PBEsol+SOC gives Nb4Mo3Co2 in P-3m1 a net moment of 0.26 μB per atom.
PBE gives Cs<sub>2</sub>I<sub>6</sub>Sn double perovskite a volume of 48.5 Å³ per atom. Experiment gives Cs2I6Sn (Fm-3m) a volume of 43.67 Å³/atom (293 K, diffraction).
r2SCAN predicts that Al<sub>9</sub>Ni<sub>2</sub> in P2<sub>1</sub>/c, #14 has a states at the Fermi level per eV per atom of its element (Ni 3d) of 0.32 and a states at the Fermi level per eV per atom of its element (Al 3p) of 0.23.
PET-OMat-S (machine-learned potential) predicts that tetragonal Cd<sub>4</sub>SbAsBr<sub>2</sub> in I-4, No. 82 has a lowest optical phonon at the zone centre (negative if imaginary) of 17.11 cm⁻¹.
HSE06+D3 predicts that S<sub>2</sub>Te in R-3m, #166 has a computed least direct gap of 0.79 eV, a density of 4.52 g/cm³ and an energy above competing phases of 140 meV/atom.
PBE0 gives the V<sub>O</sub>-Si<sub>Ga</sub> complex in GaInO<sub>4</sub>Zn in P2/m, #10 (an ordered alloy) a transition level above valence band (+3/+1) of 2.64 eV.
r2SCAN predicts that In<sub>3</sub>Mg<sub>4</sub>Sn<sub>2</sub> in P-1, #2 has a states at Fermi level with spin-orbit coupling of 0.39 per eV per atom.
r2SCAN on a learned potential's paths predicts that Zn migration by the vacancy mechanism in HfTiZn2In in Amm2 (path: the easiest) has a migration barrier of 0.71 eV.